Calculated properties

Calculations on a (010) film of Mg2ZnSi (about 8 Å thick (on the ordered crystal's own axes)) with DFT-PBEsol yield a vacuum work function of 4.06 eV.
With r²SCAN+rVV10, we obtain for Sr3RhP2 (space group Pnma) an orbital-resolved DOS at EF for Sr 4d (eV⁻¹ per Sr atom) of 0.19, an orbital-resolved DOS at EF for Rh 4d (eV⁻¹ per Rh atom) of 0.81 and an orbital-resolved DOS at EF for P 3p (eV⁻¹ per P atom) of 0.31.
With DFT-r2SCAN, we obtain for Ta3V8Mo (space group P3m1) a ρλ product along the least favorable axis of 39.9 ×10⁻¹⁶ Ω m².
With DFT-r2SCAN, we obtain for α-MoGe2 a total magnetic moment per atom of 0.00 μ_B/atom.
With DFT-r2SCAN, we obtain for TlAsO3 (space group P21/c) a formation energy per atom of -1.21 eV/atom.
With r²SCAN with HSE06 band edges, we obtain for antisite Hf on the Lu sublattice (Hf_Lu) in Lu4Hf3O12 (space group P-1) (Wyckoff position 2i (0.39, 0.7, 0.87)) (remark: further charges may be stable) an E(+/-) - E_VBM of 5.36 eV and an E_CBM - E(+/-) of 0.84 eV.
Calculations on Y2Se2S (space group Immm) (at a temperature of 600 K) with r²SCAN+rVV10 yield a κ_lat (a axis) of 5.1 W/m·K, a lattice thermal conductivity along the b axis of 4.5 W/m·K and a lattice thermal conductivity along [001] of 2.1 W/m·K.
Calculations on NaCrAsO (space group Pmma) with DFT-r2SCAN yield an electric field gradient Vzz at Na of 1.56 ×10²¹ V/m², an EFG asymmetry parameter η at the Na site of 0.07, a Na quadrupolar coupling constant CQ (absolute value) of 3.91 MHz, a frequency of the uppermost Na NQR line of 1.96 MHz, an electric field gradient Vzz at Cr of -8.23 ×10²¹ V/m² and an EFG asymmetry parameter η at the Cr site of 0.36.
Calculations on antisite Zn on the Se sublattice (Zn_Se) in Zn3BeSe4 (space group I-42m) with DD-RSH-CAM yield an E(2+/+) - E_VBM of 1.90 eV, an E_CBM - E(2+/+) of 1.69 eV, an E(+/0) - E_VBM of 2.20 eV, an E_CBM - E(+/0) of 1.39 eV, an E(0/-) - E_VBM of 2.71 eV and an E_CBM - E(0/-) of 0.89 eV.
With DFT-r2SCAN, we obtain for Ag7ZnAl4 (space group C2/m) an unscreened Drude ħω_p of 7.44 eV, a minimum unscreened ħω_p over polarizations of 6.88 eV, a lowest plasmon energy ħω_pl of 10.23 eV, a plasmonic quality factor −ε1/ε2 at 633 nm of 0.61, an opaque-surface solar absorptance α_sol of 27 % and a visible transmittance T_vis at a film thickness of 10 nm of 23 %.
Calculations on CaIrPdSn2 (space group P4/nmm) with DFT-r2SCAN yield an occupation n_5d per Ir atom of 8.3, an occupied Ir 5d band center relative to the Fermi level of -2.58 eV, an occupation n_4d per Pd atom of 9.4, an occupied Pd 4d band center relative to the Fermi level of -3.31 eV, an occupation n_5s per Sn atom of 1.5 and an occupied Sn 5s band center relative to the Fermi level of -7.89 eV.
Calculations on BaMg4Ag2 (space group R-3m) with DFT-r2SCAN yield an electric field gradient Vzz at Ba of -7.65 ×10²¹ V/m², an EFG asymmetry parameter η at the Ba site of 0.00, a Ba quadrupolar coupling constant CQ (absolute value) of 43.7 MHz, a frequency of the uppermost Ba NQR line of 21.8 MHz, an electric field gradient Vzz at Ag of 6.37 ×10²¹ V/m² and an EFG asymmetry parameter η at the Ag site of 0.00.
With r²SCAN+rVV10, we obtain for Cs2KSn2Cl7 (space group I4/mmm) a K quadrupolar coupling constant CQ (absolute value) of 0.289 MHz, a frequency of the uppermost K NQR line of 0.145 MHz, an electric field gradient Vzz at Sn of -0.74 ×10²¹ V/m² and an EFG asymmetry parameter η at the Sn site of 0.00.
Calculations on CrVO4 (space group P21) with r²SCAN+U yield an energy above the hull (EAH) of 37 meV per atom and a crystal density of 4.64 g/cc.
Calculations on NaBiVCl6 (space group P-31c) with r²SCAN+U+rVV10 yield a Curie point Tc of 0.88 K, a MFA critical temperature Tc of 1.2 K, a Weiss constant θ of 1.2 K, a total magnon bandwidth W_mag of 0.39 meV, a spin-wave stiffness constant D of 1.4 meV Å² and a micromagnetic exchange constant of 0.01 pJ/m.
Calculations on AgBiOS (space group P4/nmm) with HSE06 with spin–orbit coupling yield an intrinsic S at T = 600 K (DOS scattering model) of -903 μV K⁻¹ and an intrinsic S at T = 900 K (DOS scattering model) of -604 μV K⁻¹.
Calculations on BaCa2Ti2H14 (space group I4/mmm) with DFT-r2SCAN yield a hole effective mass mh* in the (001) plane of 0.97 m_e.
Calculations on Zn7Al3 (space group C2/m) with DFT-r2SCAN yield a volume per atom of 15.0 Å³/atom.
With DFT-r2SCAN, we obtain for AuGaS2 (space group Cc) an electron band mass of 0.42 m_e.
With DFT-r2SCAN, we obtain for ordered Cs1.5Rb0.5TcO4 (space group C2/m) a total magnetic moment per atom of 0.14 μ_B/atom.
Calculations on NaYCdF6 (space group P3) with DFT-r2SCAN yield an occupation n_4d per Y atom of 0.9, a centre of gravity of the occupied Y 4d states with respect to the top of the valence band of -2.18 eV, an occupation n_4d per Cd atom of 10, a centre of gravity of the occupied Cd 4d states with respect to the top of the valence band of -4.37 eV, an occupation n_2p per F atom of 5.7 and a centre of gravity of the occupied F 2p states with respect to the top of the valence band of -1.34 eV.
Calculations on CrTeSe (space group P2_1/m) with r²SCAN+rVV10 yield an electric field gradient Vzz at Cr of -0.40 ×10²¹ V/m², an EFG asymmetry parameter η at the Cr site of 0.23, a Cr quadrupolar coupling constant CQ (absolute value) of 1.43 MHz, a frequency of the uppermost Cr NQR line of 0.723 MHz, an electric field gradient Vzz at Te of -12.7 ×10²¹ V/m² and an EFG asymmetry parameter η at the Te site of 0.51.
Calculations on a vacancy on the Zn sublattice (V_Zn) in Zn4B6O13 (space group I-43m) with r²SCAN with HSE06 band edges yield an E(2+/+) - E_VBM of 0.71 eV, an E_CBM - E(2+/+) of 4.77 eV, an E(-/2-) - E_VBM of 2.63 eV and an E_CBM - E(-/2-) of 2.85 eV.
With DFT-PBEsol, we obtain for CrB-type NbB (space group Cmcm) ((001) biaxial strain, ε = +1.6%) a softest optical mode frequency at q = 0 (negative if unstable) of 216.3 cm⁻¹.
Calculations on KSnH (space group P2_1/m) with r²SCAN+rVV10 yield a volume per atom of 26.9 Å³/atom.
Calculations on black P (space group Cmce) with r²SCAN+D4 yield a volume per atom of 19.7 Å³/atom. In experiments on P (Cmce), the volume is 19.03 Å³/atom (293 K, diffraction).
With r²SCAN+U, we obtain for Pb3Fe2F12 (space group P-1) a 11 component of the elastic stiffness tensor in Voigt notation of 82.5 GPa, a 12 component of the elastic stiffness tensor in Voigt notation of 18.5 GPa, a 13 component of the elastic stiffness tensor in Voigt notation of 27.7 GPa, a 22 component of the elastic stiffness tensor in Voigt notation of 76.8 GPa, a 23 component of the elastic stiffness tensor in Voigt notation of 24.7 GPa and a 33 component of the elastic stiffness tensor in Voigt notation of 80.8 GPa.
With DFT-PBEsol, we obtain for Sr2ScO3Cl (space group P4/nmm) (uniaxial strain ε = -1.5% along [110]) a softest optical mode frequency at q = 0 (negative if unstable) of 48.88 cm⁻¹, a mean high-frequency relative permittivity of 3.921 and a polarization-averaged long-wavelength refractive index of 1.980.
With evGW@r²SCAN, we obtain for Ag2PbSiO4 (space group I-4) (external pressure of 12 GPa) a theoretical minimum direct band gap of 2.505 eV.
With r²SCAN+U, we obtain for FeO (space group C2/c) an electric field gradient Vzz at Fe of 13.6 ×10²¹ V/m², an EFG asymmetry parameter η at the Fe site of 0.10, an electric field gradient Vzz at O of -0.96 ×10²¹ V/m², an EFG asymmetry parameter η at the O site of 0.33, an O quadrupolar coupling constant CQ (absolute value) of 0.595 MHz and a frequency of the uppermost O NQR line of 0.175 MHz.
With DFT-r2SCAN, we obtain for CeMg2Si2 (space group P4/mmm) an orbital-resolved DOS at EF for Ce 5d (eV⁻¹ per Ce atom) of 0.30, an orbital-resolved DOS at EF for Ce 4f (eV⁻¹ per Ce atom) of 1.79 and an orbital-resolved DOS at EF for Si 3p (eV⁻¹ per Si atom) of 0.14.
With DFT-r2SCAN, we obtain for the (10-10) surface of Ta10Ge7 (space group P-31m) (13.4 Å film) a near-Fermi-level density of states (DOS, window half-width ≈ 0.2 eV) of 0.544 states/eV per atom.